Calculated properties

Sc5CoRu4 (P4/mmm); r2SCAN; plasma frequency ω_p: 5.45 eV; root-mean-square Fermi velocity: 5.51 ×10⁵ m/s; product of electrical resistivity ρ and carrier mean free path λ: 10.2 ×10⁻¹⁶ Ω m²; minimum plasma energy ħω_p: 4.07 eV; Drude plasma energy (maximum over directions): 6.03 eV; ρλ product along the best axis: 8.51 ×10⁻¹⁶ Ω m²
Pb2TiO(AsO4)2 (C2/c), gap: own; r²SCAN with the gap of HSE06, with independent particles; largest principal refractive index in the long-wavelength limit: 2.16; single-oscillator energy E_0: 7.3 eV
amorphous Al2O3-MgO-SiO2 (33.3 mol% Al2O3 and 13.3 mol% SiO2, balance MgO); r²SCAN+rVV10 (remark: a learned potential made the glass); harmonic heat capacity at 100 K: 0.257 J g⁻¹ K⁻¹; harmonic heat capacity at 150 K: 0.440 J g⁻¹ K⁻¹; harmonic heat capacity at 200 K: 0.597 J g⁻¹ K⁻¹; harmonic heat capacity at 250 K: 0.722 J g⁻¹ K⁻¹; harmonic heat capacity at 300 K: 0.820 J g⁻¹ K⁻¹; harmonic heat capacity at 400 K: 0.955 J g⁻¹ K⁻¹
Ge1 Si1 (P63mc); HSE06; V/N: 21.4 Å³/atom
Lu1 Ni2 Si2 (I4/mmm); PBEsol; D(E) averaged from about 0.2 eV below to about 0.2 eV above E_F: 0.606 states/eV per atom
Ag1 Au3 In1 (P21/m); r2SCAN; mean Ag Bader volume: 16.1 Å3; mean Au Bader volume: 19.7 Å3; mean In Bader volume: 16.1 Å3
Nb1 Rh1 Zn2 (Pmmn); r2SCAN; lightness (L*): 79; CIE a*: 1; b* value: 7; chroma in the CIE L*a*b* colour space: 7
Mg3BN3 (P63/mmc); a hybrid's calculation of manganese's light (HSE06 ΔSCF on r²SCAN+U's structure, scaled to measurement); Mn²⁺ emission energy: 2.055 eV
1T-HfSe2 (P-3m1), +1% uniaxial strain along [0001]; r²SCAN+D3(BJ); wavenumber of the lowest-lying optical phonon at the Brillouin zone centre (negative if imaginary): 105.5 1/cm; direction-averaged lattice contribution to the thermal conductivity at 300 K: 9.222 W/m·K; lattice thermal conductivity perpendicular to the c axis at 300 K: 12.85 W/m·K; κ_L along the c axis at 300 K: 1.964 W/m·K; mean κ_lat of the monoisotopic crystal at T = 300 K: 9.317 W/m·K
Cu3 V1 (Fm-3m); PBEsol; D(E) averaged from about 0.2 eV below to about 0.2 eV above E_F: 0.547 states/eV per atom; ⟨v_F⟩: 2.786 10⁵ m/s
La2 Li1 Mo1 O6 (P21/c), j: 0.0, double counting: following, bands: pbesol, kelvin: 600; PBEsol+DMFT at 600 K with J = 0 eV; magnetic-ion PDOS normalized to the total DOS at the poorer DMFT gap edge (0 when the gap is absent or determined by a wide band): 0.00 %
Co9 Lu6 Mn1 Si2 (P-3m1); r2SCAN; density ρ: 10.56 g/cm3; decomposition energy (negative if stable): 41 meV per atom; cohesive energy: 4.84 eV per atom; N(E_F): 0.45 per eV per atom